Calculated properties

At the r2SCAN meta-GGA level, NiS [Fm-3m] shows a direction-averaged CLTE at 300 K (full QHA with r2SCAN) of 13.7 10⁻⁶/K, a percentage of the positive CTE contribution offset by negative-Grüneisen modes at 300 K (r2SCAN) of 0.00 % and an estimated high-temperature product of volumetric thermal expansion coefficient and isothermal bulk modulus (r2SCAN) of 4.39 MPa/K. In experiments on NiS (R3m), the linear thermal expansion coefficient is 14.5 10⁻⁶/K (295 K).